DFT results

Measurements on LaAl2Ge2 (P-3m1) find a volume of 22.43 Å³/atom (diffraction). With r2SCAN, we obtain for LaAl2Ge2 [P-3m1] an atomic volume of 22 Å3/atom. Calculations on Na3LiCl4 [Pm-3m] with PBEsol yield an atomic volume of 21 Å3/atom. In experiments on YIn3 (Pm-3m) at ambient pressure, the volume is 24.33 Å³/atom (diffraction). Calculations on AuCu3-type YIn₃ (at p = 4 GPa) with PBE yield an atomic volume of 24 Å3/atom. In experiments on TiH2 (Fm-3m), the volume is 7.42 Å³/atom (diffraction). With r2SCAN, we obtain for delta-TiH₂ an atomic volume of 7 Å3/atom.